crystal & space group & functional & remark & ΔE$_{f}$ [eV atom⁻¹] & experiment \\
\hline
BaSc$_{2}$Se$_{4}$O$_{12}$ & P$\bar{1}$, no. 2 & DFT-HSE06 & - & -1.95 & - \\
Sr$_{2}$BiFeO$_{6}$ & P2$_{1}$/c, no. 14 & r2SCAN+U & - & -2.19 & - \\
Rb2LiCdF6 & Fm-3m & MS0 & - & -2.37 & - \\
Sc$_{2}$Ni$_{4}$Ga$_{3}$ & Cmce, no. 64 & DFT-r2SCAN & - & -0.56 & - \\
TiV$_{2}$O$_{4}$ & Fd$\bar{3}$m, no. 227 & DFT-r2SCAN & - & -2.77 & - \\
SrSn$_{3}$S$_{4}$ & Pm, no. 6 & r2SCAN+rVV10 & - & -0.98 & - \\
LaMg$_{2}$AuGa & I4mm, no. 107 & DFT-r2SCAN & - & -0.60 & - \\
Sc14HfIn & P4/mmm & DFT-r2SCAN & - & 0.00 & - \\
Li$_{3}$MnNb$_{4}$O$_{12}$ & P1, no. 1 & DFT-r2SCAN & - & -2.69 & - \\
CsGeF$_{3}$ & R3c, no. 161 & SevenNet-0 (machine-learned potential) & - & -2.46 & - \\
LuNi & Pnma, no. 62 & vdW-DF2 & - & -0.60 & formation enthalpy = -94.59 kJ/mol, or -0.4902 eV/atom (powder, high-temperature direct synthesis calorimetry) \\
Ga$_{4}$Se$_{3}$S & Cm, no. 8 & PBEsol+D3 & doubtful: it includes the strain energy of another functional's geometry & -0.60 & - \\
thallium hexafluorophosphate & R$\bar{3}$m, no. 166 & DFT (LDA) & - & -2.71 & - \\
NiCuP$_{2}$ & P$\bar{3}$m1, no. 164 & PET-OMat-S (machine-learned potential) & - & -0.20 & - \\
Sc$_{4}$TcTl$_{3}$ & P4/mmm, no. 123 & DFT-r2SCAN & - & -0.36 & - \\
Ba$_{15}$SrBi$_{8}$Al$_{8}$O$_{48}$ & R3m, no. 160 & DFT-r2SCAN & - & -2.40 & - \\